First-principles data

Crystal & Space group & System & Method & Remark & Mean atomic volume [Å3/atom] & experiment \\
\hline
CdMg$_2$S$_4$Sn & R3m & - & hybrid DFT (HSE06) & - & 20 & - \\
Au$_2$CdSr & R-3m & - & DFT (PBEsol) & - & 24 & - \\
MoS$_4$Ti & R3m & - & BEEF-vdW & - & 20 & - \\
AgNb$_3$ & Cmmm & - & DFT (r2SCAN) & - & 18 & - \\
c-BN & - & +2% [001] uniaxial strain & non-SCC DFTB (tight binding) & - & 6 & unstrained BN (F-43m): volume 5.91 Å³/atom (diffraction) \\
Ba$_2$O$_6$RhSc & Fm-3m & - & DFT (r2SCAN) & - & 13 & - \\
CaH$_2$ & Fm-3m & +0.5% (001) biaxial strain & BLYP+D3 & - & 13 & unstrained CaH2 (Pnma): volume 12.23 Å³/atom (293 K, diffraction) \\
O$_6$Ra$_4$Ti & R-3c & - & DFT (r2SCAN) & - & 19 & - \\
orthorhombic CaO$_3$Sn & - & - & r2SCANh & - & 12 & volume 12.42 Å³/atom (diffraction) \\
NdRuSi$_3$ & I4mm & - & r2SCAN+rVV10 & - & 18 & - \\
Ba$_5$Br$_2$O$_9$Ru$_2$ & P6$_3$/mmc & - & DFT (r2SCAN) & - & 21 & - \\
Br$_5$ClRb$_2$Zr & I4mm & - & DFT (r2SCAN) & - & 34 & - \\
Mg6AlSn & Amm2 & - & DFT (LDA) & - & 21 & - \\
MgMnO$_8$W$_2$ & P2 & 1/1 SL & PET-OMat-S (machine-learned potential) & not the ground state & 12 & - \\
BeTe$_2$Zn & R3m & +2.4% (0001) biaxial strain & PBEsol+D3(BJ) & - & 25 & - \\
Ni$_2$Rh$_5$Ti & I4/mmm & - & PET-OMat-S (machine-learned potential) & - & 13 & - \\
AgCdCsF$_6$ & Imma & - & DFT (r2SCAN) & - & 18 & - \\
Ag$_2$HfPd$_2$Rh$_2$Zr & Pmmm & 1/1 SL & DFT (r2SCAN) & - & 16 & - \\
GeIn$_4$Sb$_2$Te & I-42m & - & DFT (r2SCAN) & - & 34 & - \\
TaZn$_7$ & Fm-3m & -1.5% [111] uniaxial strain & PET-OMAD-S (machine-learned potential) & - & 14 & - \\
YTi$_{0.875}$V$_{0.125}$O$_3$ & Pnma & random solid solution & r2SCAN+U & - & 12 & - \\
delafossite AgInO$_2$ & - & - & BLYP & - & 16 & volume 14.63 Å³/atom (diffraction) \\
ordered In$_2$Se$_{0.5}$S$_{0.5}$ & Amm2 & +1.5% (001) biaxial strain & MACE-MPA-0 (machine-learned potential) & - & 28 & - \\
chalcopyrite MgP$_2$Si & - & - & DFT (LDA) & - & 20 & volume 20.65 Å³/atom (diffraction) \\